Calculated properties

SevenNet-0 (machine-learned potential) gives Mg4Zn4S5Se3 in R3m a formation energy from the elements of -1.0 eV atom⁻¹.
r2SCAN predicts that CuGaO<sub>2</sub> co-doped with 10^18.5 cm⁻³ Na and 10^20.5 cm⁻³ Ag and grown at 950 °C with an anion share of 1 and a Cu share of 1 has a log₁₀(p/cm⁻³) of 19.81 and a log10 of the solid solubility limit in atoms/cm³ of 20.23.
PBEsol+SOC gives HfNbC<sub>2</sub> in No. 187 a theoretical bandgap energy of 0.0 eV.
r2SCAN gives scheelite-type lithium scandium tetrafluoride a bulk modulus B of 101 GPa.
Experimentally, Hf (P63/mmc) has a shear modulus of 54.7 GPa (298 K, ultrasonic interferometry). Experimentally, Hf (hexagonal, P63/mmc) has a Young's modulus of 138 GPa (298 K). r2SCAN predicts that face-centered cubic hafnium metal has a density of states within about 0.2 eV of the Fermi energy of 1.345 states/eV per atom, a mean Fermi velocity ⟨v<sub>F</sub>⟩ of 4.625 10⁵ m/s, a polycrystalline shear modulus in the Voigt-Reuss-Hill approximation of 50.17 GPa, an isotropic Young's modulus in the Voigt–Reuss–Hill (VRH) scheme of 129.5 GPa, a single-crystal elastic constant C11 of 142.1 GPa and a single-crystal elastic constant C12 of 83.68 GPa.
r2SCAN predicts that PbLuO2F in Pnma has a theoretical E<sub>g</sub> (direct) of 3.46 eV.
r2SCAN+rVV10 gives CsLiO in No. 64 a total magnetic moment per atom of 0.0 μ_B/atom.
r2SCAN+rVV10 predicts that calcium zirconium hexafluoride in No. 148 has a theoretical bandgap energy of 7.9 eV.
PBE gives CeB<sub>3</sub> in No. 127 a formation energy from the elements of -0.4 eV atom⁻¹.
PBE predicts that BaZnSi in P63/mmc has a calculated density of 4.71 g/cc, an energy relative to competing phases of -41 meV/atom, an atomisation energy per atom of 2.91 eV atom⁻¹ and a Fermi-level density of states of 0.28 per eV per atom.
HSE06 gives Be<sub>2</sub>GeO<sub>4</sub> in No. 14 an average volume per atom of 9 Å³ per atom.
Experiment gives SiC (3C, F-43m) at ambient pressure a smallest direct gap of 6.0 eV (298 K). PBE0 predicts that 2H-carborundum (5 GPa) has a theoretical smallest valence-to-conduction band gap at the same k-point of 5.911 eV.
r2SCAN gives Ca<sub>3</sub>Sb in No. 176 a largest atomic magnetic moment of 0.21 μB, a J<sub>s</sub> of 0.15 T, an abs((N_↑ − N_↓)/(N_↑ + N_↓)) at E<sub>F</sub> of 64 % and an energetic preference for ferromagnetism over the lowest-lying alternative ordering of 75 meV per magnetic atom.
r2SCAN gives the neutral point defect v<sub>Ga</sub> (next to 1 Al, 2 S and 1 Se) in a sheet of AlGa<sub>5</sub>Se<sub>3</sub>S<sub>3</sub> (36-atom simulation cell, with respect to the elemental phases) (remark: doubtful: it includes the strain energy of another functional's geometry) a formation energy of 2.6 eV.
r2SCAN gives SrFeBe<sub>2</sub>H<sub>8</sub> in No. 164 a calculated density of 3.12 g/cc and an atomisation energy per atom of 2.91 eV atom⁻¹.
r2SCAN gives Cs<sub>5</sub>VP<sub>2</sub>Cl<sub>2</sub> in No. 84 a formation energy from the elements of -1.2 eV atom⁻¹.
rev-vdW-DF2 gives Li2ThSe3 in C2/m an average volume per atom of 24 Å³ per atom.
r2SCAN gives Sc<sub>4</sub>ZnGa in No. 99 a total magnetic moment per atom of 0.4 μ_B/atom.
PBEsol gives B1 scandium monoantimonide a density of states within about 0.2 eV of the Fermi energy of 0.185 states/eV per atom, a mean Fermi velocity ⟨v<sub>F</sub>⟩ of 6.923 10⁵ m/s, a polycrystalline shear modulus in the Voigt-Reuss-Hill approximation of 38.21 GPa, an isotropic Young's modulus in the Voigt–Reuss–Hill (VRH) scheme of 97.41 GPa, a single-crystal elastic constant C11 of 169.6 GPa and a single-crystal elastic constant C12 of 23.30 GPa.
r2SCAN+rVV10 predicts that Rb<sub>3</sub>As<sub>7</sub> in No. 4 has a calculated density of 3.91 g/cc, an energy relative to competing phases of 32 meV/atom and an atomisation energy per atom of 2.82 eV atom⁻¹.
PBEsol predicts that sodium azide in No. 166 has an average volume per atom of 15 Å³ per atom.
r2SCAN predicts that CeRhGe in No. 62 has a largest atomic magnetic moment of 0.80 μB, a J<sub>s</sub> of 0.00 T, an abs((N_↑ − N_↓)/(N_↑ + N_↓)) at E<sub>F</sub> of 0.0 % and an energetic preference for ferromagnetism over the lowest-lying alternative ordering of -9 meV per magnetic atom.
In experiments on ZnTe (F-43m) at ambient pressure, the band gap is 2.26 eV (298 K). PBE0@PBE predicts that zinc telluride (1.5 GPa) has a theoretical bandgap energy of 3.1 eV.
an optimally tuned hybrid (PBE-based, with a spin-orbit correction) predicts that Lu<sub>2</sub>In<sub>4</sub>O<sub>9</sub> in No. 165 has a min. direct gap minus E<sub>g</sub> (optimally tuned hybrid DFT) of 0.00 eV.
HSE06 predicts that CuAu-ordered In<sub>0.5</sub>Ga<sub>0.5</sub>Sb in No. 115 (remark: doubtful: it includes the strain energy of another functional's geometry) has a GaSb–InSb mixing energy (F-43m endmembers as reference) of 17.83 meV/atom.
r2SCAN+rVV10 gives Hf2TiN2Cl2 in R3m an average volume per atom of 15 Å³ per atom.
PBE predicts that dicesium oxide in No. 58 has a total magnetic moment per atom of 0.0 μ_B/atom.
r2SCAN+rVV10, from the optical spectrum predicts that RbCdIn<sub>7</sub> in No. 123 has a conduction-electron plasma energy of 5.21 eV.
r2SCAN+rVV10 gives SnP<sub>2</sub>O<sub>6</sub>Cl<sub>2</sub> in No. 147 a theoretical E<sub>g</sub> (direct) of 5.20 eV.
r2SCAN predicts that scheelite ytterbium orthoarsenate has a total magnetic moment per atom of 0.0 μ_B/atom.
r2SCAN+rVV10 predicts that sodium trifluoroberyllate in No. 19 has a static dielectric constant of 6.
PBE predicts that antiperovskite Sc<sub>3</sub>InC in No. 221 has a theoretical bandgap energy of 0.0 eV.